We ran r2SCAN+rVV10 on Cu2MnHfS4 in Pc and found that its mean atomic volume is 17.9 Å³/atom.
When orthorhombic SrPoO3 in P212121 is calculated with DFT (r2SCAN), the mean atomic volume is 16.6 Å³/atom.
When monoclinic HfZrAg8 in C2/m (+2.4% uniaxial strain along [100]) is calculated with DFT (PBEsol), the mean atomic volume is 17.6 Å³/atom.
When orthorhombic TiSe5 in Cmcm is calculated with r2SCAN+D3(BJ), the mean atomic volume is 24.1 Å³/atom.
When rhombohedral Mg2ScAl3O8 in R-3m is calculated with DFT (r2SCAN), the mean atomic volume is 10.1 Å³/atom.
We ran DFT (r2SCAN) on hexagonal CsCr3Se3 in P63/m and found that its mean atomic volume is 26.1 Å³/atom.
We ran DFT (r2SCAN) on monoclinic Cu2CdSnSe2S2 in C2 and found that its mean atomic volume is 22.8 Å³/atom.
We ran r2SCAN+U+rVV10 on NaBiMn2Cl8 in P2/m and found that its mean atomic volume is 24.6 Å³/atom.
When baryte (BaSO4) is calculated with revPBE+D3, the mean atomic volume is 14.8 Å³/atom. Experimentally, it has a volume of 14.45 Å³/atom (diffraction).
We ran DFT (PBEsol) on tetragonal MoNi8 in I4/mmm and found that its mean atomic volume is 10.8 Å³/atom.
We ran r2SCAN+D3(BJ) on trigonal AsSeCl in P3m1 and found that its mean atomic volume is 23.9 Å³/atom.
We ran DFT (PBEsol) on orthorhombic In2Sn5 in Immm and found that its mean atomic volume is 26.7 Å³/atom.
We ran DFT (r2SCAN) on monoclinic Y8Cu3Si3S21 in P21 and found that its mean atomic volume is 20.9 Å³/atom.
We ran DFT (r2SCAN) on tetragonal Al4CO4 in I-4 and found that its mean atomic volume is 11.7 Å³/atom. As measured, Al4CO4 (Cmc21) has a volume of 12.46 Å³/atom (diffraction).
We ran DFT (r2SCAN) on tetragonal Ba2Zn4Al3Sn in P-4m2 and found that its mean atomic volume is 23.2 Å³/atom.
We ran r2SCAN+U on Li2Fe3PtO8 in R-3m and found that its mean atomic volume is 10.7 Å³/atom.
We ran DFT (r2SCAN) on Ba2GeSi3O10 in P21 and found that its mean atomic volume is 15.4 Å³/atom.
When Z-phase NbCrN (+1.6% biaxial strain in the (100) plane) is calculated with PET-OMat-S (machine-learned potential), the mean atomic volume is 11.6 Å³/atom. As measured, unstrained NbCrN (P4/nmm) has a volume of 11.36 Å³/atom (diffraction).
When triclinic Cs2Hg3Sn2S8 in P-1 is calculated with r2SCAN+rVV10, the mean atomic volume is 29.0 Å³/atom.
When trigonal LaAu2Ga2Sn in P-3m1 is calculated with DFT (r2SCAN), the mean atomic volume is 21.7 Å³/atom.
We ran rev-vdW-DF2 on trigonal AgSc2AlO5 in P3m1 and found that its mean atomic volume is 12.1 Å³/atom.
We ran DFT (PBEsol) on tetragonal FeSb2O6 in P42/mnm and found that its mean atomic volume is 11.6 Å³/atom.
When tetragonal InO in I4/mmm (at 8 GPa) is calculated with WC, the mean atomic volume is 16.8 Å³/atom.
We ran DFT (r2SCAN) on orthorhombic PrEuCuS3 in Pnma and found that its mean atomic volume is 21.5 Å³/atom.
When tetragonal In3Al2P5 in P4/mmm is calculated with DFT (PBEsol), the mean atomic volume is 20.1 Å³/atom.
When orthorhombic V5Si in Cmmm is calculated with SOGGA, the mean atomic volume is 12.7 Å³/atom.
We ran r2SCAN+rVV10 on rhombohedral Pb2GeI6 in R-3m and found that its mean atomic volume is 39.9 Å³/atom.
We ran r2SCAN+U+rVV10 on monoclinic BiMn2I8 in C2/m and found that its mean atomic volume is 43.8 Å³/atom.
When TaRuFe4 in F-43m is calculated with hybrid DFT (HSE06), the mean atomic volume is 13.5 Å³/atom.
When rhombohedral HgZnSSe in R3m (+3% biaxial strain in the (0001) plane) is calculated with PET-MAD-S 1.6+D3(BJ) (machine-learned potential), the mean atomic volume is 24.7 Å³/atom.
When monoclinic ZnSc6S5 in C2/m is calculated with DFT (r2SCAN), the mean atomic volume is 18.1 Å³/atom.
When orthorhombic SrAu2CuGe in Imm2 is calculated with BEEF-vdW, the mean atomic volume is 22.3 Å³/atom.